Computed values

molybdenum mononitride (MoN) in P63/mmc, hexagonal, +2.4% uniaxial strain along [1-100] / PBEsol / atomic volume: 9.9 A^3/atom [expt.: unstrained MoN (P63mc): volume 10.01 Å³/atom (diffraction)]
Hg4CdSe3Te2 in Imm2, orthorhombic / PBEsol / atomic volume: 31.0 A^3/atom
Cu2TlKCl4 in I222, orthorhombic / PBEsol / atomic volume: 25.7 A^3/atom
B4C in Cm / PET-MAD (a learned potential that was trained on r2SCAN), at its own relaxed structure and not DFT's / atomic volume: 7.2 A^3/atom
Ti4V3Mn5 in Amm2 / r2SCAN / atomic volume: 14.2 A^3/atom
Zn7Ir in Fm-3m, cubic / r2SCAN / atomic volume: 13.8 A^3/atom
ZrNaKSe3 in C2/c, monoclinic / r2SCAN+rVV10 / atomic volume: 29.2 A^3/atom
Au5La in F-43m, cubic / vdW-DF3-opt1 / atomic volume: 20.1 A^3/atom
Cu2LuO4 in I41/a, tetragonal / r2SCAN / atomic volume: 10.6 A^3/atom
Ga3Pt8Ge in Pm, monoclinic / r2SCAN / atomic volume: 15.0 A^3/atom
TiMgNa2Te4 in P2/m, monoclinic / r2SCAN / atomic volume: 27.9 A^3/atom
Ba2H3Br in P-3m1, trigonal / PBEsol / atomic volume: 20.7 A^3/atom [expt.: volume 21.56 Å³/atom (diffraction)]
Sn3CoMn2 in Cmmm, orthorhombic / LDA / atomic volume: 17.0 A^3/atom
gold (Au), +0.75% biaxial strain in the (111) plane / rSCAN / atomic volume: 17.8 A^3/atom [expt.: unstrained Au (Fm-3m): volume 16.88 Å³/atom (293 K, diffraction)]
Pt9TiMg2 in P4/mmm, tetragonal / r2SCAN / atomic volume: 15.1 A^3/atom
SbTeCl in P3m1 / rVV10 / atomic volume: 31.8 A^3/atom
C10H13BiCl2O2 in P-1 / r2SCAN+rVV10 / atomic volume: 10.8 A^3/atom
La11Mg9Ni4 in Cmmm / r2SCAN / atomic volume: 27.9 A^3/atom
C12H22N4 in P-1 / r2SCAN+rVV10 / atomic volume: 7.5 A^3/atom [expt.: volume 8.26 Å³/atom (diffraction)]
CrInTe2 in P-3m1, trigonal / r2SCAN+rVV10 / atomic volume: 27.5 A^3/atom
Sn2PdYb in Cmcm, orthorhombic / r2SCAN / atomic volume: 22.7 A^3/atom [expt.: volume 22.63 Å³/atom (diffraction)]
In3Pd2 in P-3m1, trigonal, +2.4% uniaxial strain along [0001] / TM / atomic volume: 19.8 A^3/atom
trimanganese silicide (Mn3Si) in P63/mmc, hexagonal / SevenNet-0 (machine-learned potential) (remark: not the ground state) / atomic volume: 11.2 A^3/atom [expt.: Mn3Si (Fm-3m): volume 11.71 Å³/atom (diffraction)]
NaSbSe2 in R-3m, rhombohedral, +0.75% biaxial strain in the (11-20) plane / PBEsol / atomic volume: 25.6 A^3/atom